DFT results

Ca-Mg-Pd-Al compound CaMgPd2Al2 (P-3m1) by DFT (PBEsol) => volume 18.8 Å³ per atom
bcc vanadium metal by r2SCAN meta-GGA (remark: metallic, and in good metals electrons carry most of the heat) => electronic thermal conductivity by Wiedemann Franz at 300 K 26 W/(m K), bulk over shear modulus 6.65, longitudinal sound speed 6.05 km/s, transverse sound speed 2.14 km/s, mean sound speed 2.43 km/s, Debye temperature 306 K, minimum lattice thermal conductivity 1.0 W/(m K) [observed: longitudinal speed of sound = 6023 m/s (293 K), transverse speed of sound = 2.78 km/s (polycrystal, 295 K, ultrasonic interferometry), Debye temperature = 395 K (0 K, calorimetric, low-temperature limit)]
C13H15CuN3O5 (Pc) by r2SCAN+rVV10 => shear modulus 7.1 GPa, Young's modulus 18.6 GPa, Poisson ratio 0.31, density 1.70 g/cm³, hydrostatic bulk modulus 13.4 GPa, universal anisotropy index 2.7
SrGeO4H2 (I-42d) by r2SCAN meta-GGA => energy above hull 16 meV/atom, cohesive energy 4.68 eV/atom, density 4.16 g/cm³
skippenite (Bi2Se2Te) (R-3m), Lu substituting for Bi, 7.14% Lu by HISS+SOC (remark: doubtful: the result may have an error that comes from the set-up or the analysis) => calculated widest gap near the Fermi level 0.751 eV [observed: undoped Bi2Se2Te (alloy, R-3m): band gap = 0.25 eV (ARPES at 10-80 K)]
silver tin telluride (Ag3SnTe4) (I-42m) by PBEsol+SOC => resistivity at 300 K (a) 61 μΩ cm, resistivity at 300 K (c) 64 μΩ cm
film of hexagonal Mg (10-11) on orthorhombic ZrSi2 (021) by r2SCAN+rVV10 => work of separation 1.91 J/m², shortest distance across 2.59 Å, contact potential -1.03 eV
Ca2Ni4IrSb3 (P-4m2) by r2SCAN meta-GGA => log moment slope with log volume 6.44, hydrostatic bulk modulus 101 GPa